First-principles data

DFT-PBEsol run on KAsF6 [#166] (remark: without LO-TO splitting) finished: highest zone-center phonon = 665 cm-1 [measured: KAsF6 (R-3): highest zone-centre phonon = 703 cm⁻¹ (powder, infrared absorption)]
PET-OMAD-S (machine-learned potential) run on hexagonal CdS (remark: without LO-TO splitting) finished: highest zone-center phonon = 294 cm-1 [measured: CdS (F-43m): highest zone-centre phonon = 246 cm⁻¹ (film, 4.1 nm, 100 K, in situ resonant Raman)]